Simulation summary

formula	symmetry	case	method	calculated VBM–CBM gap [eV]	measured
sodium hexafluorophosphate	Fm$\bar{3}$m	(001) plane strained biaxially by +3%	rSCAN	8.2	-
SrHgO2	R-3m	+1.5% biaxial strain in the (0001) plane, other dimensions held	PBEsol	2.4	-
GeAs$_{4}$Te$_{7}$	P$\bar{3}$m1	-	GW (G0W0@r²SCAN)	0.3	-
Mn$_{2}$Zn$_{4}$As$_{2}$Te$_{3}$	I$\bar{4}$m2	-	HSE06	1.4	-
chromic fluoride	Im$\bar{3}$	-	r²SCAN+U	3.7	-
red mercury diiodide	-	-	HSE06+D3	2.0	band gap 2.13 eV
HgInGaS$_{4}$	I$\bar{4}$	-	r²SCAN+rVV10	1.6	HgInGaS4 (phase not stated): band gap 2.41 eV (hexagonal)
Mg$_{2}$PtGe	P6$_{3}$/mmc	-	r²SCAN	0.0	-
cadmium pyrovanadate	C2/m	-	PBEsol0	4.6	-
BaSiOTeSe	Pna21	-	HSE06+D3	2.9	-
Ti$_{2}$MoB$_{6}$	R$\bar{3}$m	-	PBE	0.0	-
LuAu$_{4}$	I4/m	-	PBE	0.0	-
KZnAs	P6$_{3}$/mmc	under uniaxial strain of +0.5% in the [0001] direction	HSE06@PBE	1.2	-
Rb$_{2}$CaSnPo$_{4}$	I$\bar{4}$2m	-	HSE06	1.4	-
La$_{2}$ThO$_{4}$Se	P4/mmm	-	r²SCAN	2.9	-
boron nitride	Imm2	-	HSE06	2.9	BN (hexagonal, P63/mmc): band gap 6.4 eV (approximate)
Ni2TaTe3	P21/m	-	r²SCAN+rVV10	0.0	-
Na$_{2}$NiP$_{2}$	Cmcm	-	r²SCAN	0.2	-
Fe2Ga2S5	P-3m1	-	HSE06	1.9	-
alpha-SnSe	Pnma	-	DD-r²SCANH with spin-orbit coupling	1.1	band gap 0.9 eV (orthorhombic)
HfNiGe	F$\bar{4}$3m	(001) plane strained biaxially by -2.4%	HSE03	0.5	-
CsAlAs$_{2}$O$_{7}$	P2$_{1}$/c	-	HSE06	5.5	-
Ca$_{4}$S$_{3}$O	Pm$\bar{3}$m	-	PBE0@PBE	4.5	-
ordered LiIn$_{0.5}$Al$_{0.5}$Te$_{2}$	I$\bar{4}$	-	HSEsol	2.6	-
half-Heusler TiCoAs	F-43m	-	HSE06	1.8	-
ordered SnS$_{0.4}$Se$_{0.2}$Te$_{0.4}$	I4mm	under an applied pressure of 6 GPa	PBE	0.0	-
zircon-type yttrium(III) phosphate	-	-	PBE	5.9	optical gap 8.55 eV (powder, 7 K, exciton peak in VUV luminescence excitation spectrum)
BaRuSbF	P4/mmm	-	r²SCAN	0.0	-
ZrSiC$_{2}$	R3m	-	GW (G0W0@PBEsol)	1.4	-
cesium hexafluorobromate(V)	R$\bar{3}$	-	HSE06	5.2	-
TaReO$_{6}$	R3	-	PBEsol	1.2	-
rutile tin(IV) oxide	P4$_{2}$/mnm	under an applied pressure of 4 GPa	revPBE+D3	0.5	SnO2 (P42/mnm) at ambient pressure: band gap 3.6 eV (300 K, optical)